First-principles data

crystal; symmetry; system; functional; remark; maximum zone-center phonon frequency (no LO-TO splitting) [cm⁻¹]; experiment
YCuP2; P4/nmm; -; r2SCAN; "has imaginary modes; without LO-TO splitting"; 314; -
Au6Cu7; No. 166; -; PBEsol; without LO-TO splitting; 294; -
L21 TiCu2Al; -; -; PBEsol; without LO-TO splitting; 294; -
Ba2CaCu2ZnO6; No. 123; -; r2SCAN; without LO-TO splitting; 785; -
Sr2Ru4Ge2AsP; No. 38; -; HSE06; without LO-TO splitting; 394; -
Ba2MgO3; P-3m1; -; rigid-ion Morse (force field); without LO-TO splitting; 518; -
WRu2Ni; No. 123; -; r2SCAN; without LO-TO splitting; 235; -
W3VC2Si2; P3m1; -; PET-OMat-S (machine-learned potential); without LO-TO splitting; 624; -
K2TlVSe4; No. 121; [001] axis strained uniaxially by +2%; HSE06; without LO-TO splitting; 378; -
Sr2Ag2AsPO8; No. 38; -; PBEsol; without LO-TO splitting; 984; -
ZrPtGa; No. 194; [11-20] axis strained uniaxially by +1.5%; PET-MAD-S 1.6 (machine-learned potential); without LO-TO splitting; 257; -
Ta2CrMn; No. 225; -; SevenNet-l3i5 (machine-learned potential); without LO-TO splitting; 223; -
Cu3Se2; No. 155; -; MACE-MPA-0 (machine-learned potential); without LO-TO splitting; 185; -
SbS; No. 164; shear strain of +1.5% between the [11-20] and [0001] directions; PET-OMat-S+D3(BJ) (machine-learned potential); without LO-TO splitting; 264; -
t-Na3PS4; -; -; OFR2; without LO-TO splitting; 545; highest zone-centre phonon 570 cm⁻¹ (powder, 100 K, Raman)
Al5P3As2; No. 160; (0001) biaxial strain, ε = +1.2%; r2SCAN; without LO-TO splitting; 466; -
RhAg2CuAl4; No. 156; -; SevenNet-0 (machine-learned potential); without LO-TO splitting; 329; -
Ga2AlN2As; No. 156; pressure: 6 GPa; PET-MAD-S 1.6 (machine-learned potential); without LO-TO splitting; 740; -
Ca2AsPS6; No. 146; -; rVV10; without LO-TO splitting; 531; -
Ti2Cu; I4/mmm; -; r2SCAN; without LO-TO splitting; 298; -
LaYBi2; No. 166; (10-10) biaxial strain, ε = +1%; PBEsol; without LO-TO splitting; 155; -
Rb2MgFeH6; No. 164; -; r2SCAN; without LO-TO splitting; 1563; -
AgRu2(P2O7)2; No. 2; -; PBEsol+U; without LO-TO splitting; 1173; -
rhombohedral ZnIn2S4; No. 160; +1.5% biaxial strain parallel to (0001), zero out-of-plane strain; rVV10; without LO-TO splitting; 333; -